Calculated properties

compound  space group  case  experiment  method  remark  result
Cd2ScTaO6  P21/c  -  -  r2SCAN  -  volume 12 Å³/atom
Co₆MoW  P4/mmm  -  -  SevenNet-0 (machine-learned potential)  -  elastic constant C44 106.6 GPa; Poisson's ratio (Hill average) 0.364; longitudinal speed of sound in a polycrystal 5.872 km/s; transverse speed of sound in a polycrystal 2.714 km/s; elastic Debye temperature 401.8 K
VLiO₂F₂  P2₁/m  -  -  r2SCAN+U  -  density 3.24 g/cm³; energy above competing phases 8 meV/atom
MoTa₂CN₂  Amm2  -  -  PBEsol  -  longitudinal speed of sound in a polycrystal 6.813 km/s; transverse speed of sound in a polycrystal 3.881 km/s; elastic Debye temperature 574.4 K
Pb₂Pd₃NiTm₂  Pn3̄m  -  -  PBEsol  4f levels left out  calculated band gap 0.0 eV
anti-CdCl2-type Cs₂O  -  -  smallest direct gap 2.2 eV (powder, 4.2 K, optical absorption)  mBJ  -  calculated smallest direct gap 3.423 eV
Ir₂Zr  I4₁/amd  -  Ir2Zr (Fd-3m): volume 16.61 Å³/atom (diffraction)  r2SCAN  -  volume 16 Å³/atom
Mo  Im-3m  +3% uniaxial strain along [111], other dimensions held  Mo (Im-3m): product of resistivity and mean free path 7.7 10⁻¹⁶ Ω m² (film, 295 K, by Fuchs' model, Fuchs-Sondheimer fit of resistivity against thickness); unstrained Mo (Im-3m): plasma energy 7.46 eV (by Drude fit to optical constants), plasma energy 7.2 eV (295 K, Drude fit), plasma energy 7.5 eV  r2SCAN  -  density of states within about 0.2 eV of the Fermi level 0.573 states/eV per atom; mean Fermi velocity 8.232 10⁵ m/s; Drude plasma energy (mean over directions) 8.341 eV; Drude plasma energy (in the basal plane) 8.320 eV; Drude plasma energy (along c) 8.383 eV; resistivity times mean free path, ρλ (mean over directions) 6.537 10⁻¹⁶ Ω m²
Co₃MnN  Pm3̄m  -  -  PBE  -  magnetic moment 1.6 μB/atom
PbMgTi2O6  R-3  -  -  r2SCAN  -  volume 13 Å³/atom
ZrHfCN  P3m1  -  -  PBEsol  -  density 10.17 g/cm³; mean distance to the nearest neighbour 2.285 Å; lattice constant a 3.189 Å; lattice constant c 5.485 Å; mean distance from the Zr site to its 6 nearest neighbours 2.305 Å
MoO₃-II  -  nanosheet, 2-layer stack  -  vdW-DF2  -  cleavage energy 0.4 J/m2